DFT results

Q: What does HSE06 give for LaScS3 [Pnma]?
A: The volume is 22.7 Å³/atom.

Q: What does r²SCAN+D3(BJ) give for La2SbSe [C2/m, No. 12]?
A: The volume is 31.5 Å³/atom.

Q: What does r²SCAN+U give for Mg3Nb2O8 [C2/c, No. 15]?
A: The volume is 11.1 Å³/atom.

Q: What does PBEsol give for hexagonal Laves phase Mn2Co3Ge [P63/mmc, No. 194]?
A: The volume is 11.9 Å³/atom.

Task: estimate the r2SCAN result for Ta5Ge [R-3m, No. 166].
Answer: volume 18.0 Å³/atom

Task: estimate the r2SCAN result for Zn2Ge2P2SbAs [P1, No. 1] (+0.8% equibiaxial strain in (001)).
Answer: volume 22.7 Å³/atom

Task: estimate the r2SCAN result for VWRuPt [Pmmm, No. 47].
Answer: volume 14.3 Å³/atom

Task: estimate the MACE-MPA-0 (machine-learned potential) result for Ga3NPSb [P3m1] (at 4 GPa).
Answer: volume 19.0 Å³/atom

Task: estimate the GFN1-xTB (tight binding) result for InGa5BAs7 [R3m, No. 160].
Answer: volume 22.6 Å³/atom

Q: What does PBEsol give for Sc6Pb2S [P-3m1, No. 164]?
A: The volume is 21.8 Å³/atom.

Q: What does r2SCAN give for Nb2O3 [C2/c]?
A: The volume is 11.3 Å³/atom.

Task: estimate the BEEF-vdW result for Ba2SnBi [P4/mmm, No. 123].
Answer: volume 38.9 Å³/atom

Q: What does r2SCAN give for MgTcB4 [Cmmm]?
A: The volume is 9.5 Å³/atom.

Task: estimate the PET-OMat-S (machine-learned potential) result for Al3NP2 [P3m1].
Answer: volume 17.2 Å³/atom

Task: estimate the PBEsol result for MgPb2ZnS4 [I-4, No. 82] (at p = 1 GPa).
Answer: volume 22.7 Å³/atom

Q: What does vdW-DF3-opt2 give for cubic LaCuO3 (at p = 4 GPa)?
A: The volume is 11.2 Å³/atom.
When LaCuO3 (P4/mmm) at ambient pressure is measured, the volume is 11.59 Å³/atom (diffraction).

Task: estimate the r2SCAN result for NiCuAl2 [P4/mmm, No. 123].
Answer: volume 12.3 Å³/atom

Q: What does PET-MAD-S 1.6+D3(BJ) (machine-learned potential) give for MgCdHgS3 [Cm]?
A: The volume is 24.3 Å³/atom.

Q: What does HSE06 give for Ti6Al2N [Fm-3m, No. 225]?
A: The volume is 14.9 Å³/atom.

Q: What does r2SCAN give for ZrTi2Ni2Pd2As4 [Pm, No. 6]?
A: The volume is 16.1 Å³/atom.

Q: What does r2SCAN give for Zn4TlP3 [R-3m, No. 166]?
A: The volume is 20.0 Å³/atom.

Q: What does r2SCAN give for Ti2RhPdCu2Al2 [P-4m2, No. 115]?
A: The volume is 14.0 Å³/atom.

Q: What does r²SCAN+rVV10 give for BiInO3 [Pna21]?
A: The volume is 13.9 Å³/atom.
Experimentally, BiInO3 (Pna21) has a volume of 13.99 Å³/atom (diffraction).

Task: estimate the r²SCAN+rVV10 result for NiFeSe4 [C2/m, No. 12].
Answer: volume 18.6 Å³/atom